Q: What does r²SCAN give for orthorhombic Co$_{3}$B [Cmcm]?
A: The bulk modulus B is 244 GPa.

Q: What does r²SCAN give for cubic Lu$_{2}$MnS$_{4}$ [Fd-3m]?
A: The bulk modulus B is 71 GPa.

Q: What does r²SCAN give for Sr2AuIn2 [C2/m]?
A: The bulk modulus B is 41 GPa.

Q: What does RPA give for zincblende BP (single point on the r2SCAN geometry)?
A: The bulk modulus B is 171 GPa.
Measurements on it find a bulk modulus of 172 GPa.

Q: What does PBEsol give for trigonal Pd$_{2}$AuCuSn$_{4}$ [P-3m1]?
A: The bulk modulus B is 107 GPa.

Task: estimate the r²SCAN result for monoclinic Au$_{3}$Sn$_{4}$ [C2/m].
Answer: bulk modulus B 80 GPa

Task: estimate the r²SCAN+rVV10 result for tetragonal LiYAsH [P4/nmm].
Answer: bulk modulus B 71 GPa

Q: What does rVV10 give for AlOBr [Pmmn]?
A: The bulk modulus B is 52 GPa.

Task: estimate the r²SCAN+rVV10 result for tetragonal BaSe$_{2}$S [P-42$_{1}$m].
Answer: bulk modulus B 37 GPa

Q: What does PBEsol give for hexagonal Ni$_{2}$Ge [P-62m] (remark: doubtful)?
A: The bulk modulus B is 192 GPa.

Task: estimate the r²SCAN result for orthorhombic Y$_{2}$Au$_{4}$Zn$_{5}$ [Fmmm].
Answer: bulk modulus B 108 GPa

Task: estimate the r²SCAN result for monoclinic Nb$_{2}$Pd$_{4}$Au$_{3}$ [C2/m].
Answer: bulk modulus B 200 GPa

Task: estimate the SevenNet-0 (machine-learned potential) result for LaPtPb2 [P4/nmm] (remark: doubtful: it relaxed to a cell whose proportions differ from the given one's by over 8%).
Answer: bulk modulus B 64 GPa

Task: estimate the r²SCAN+rVV10 result for Ag2GeTe3 [Imm2].
Answer: bulk modulus B 47 GPa

Q: What does r²SCAN give for Zr3PdCu2Al3 [P-62m]?
A: The bulk modulus B is 137 GPa.

Q: What does r²SCAN+U give for BaTi6O13 [P-1]?
A: The bulk modulus B is 139 GPa.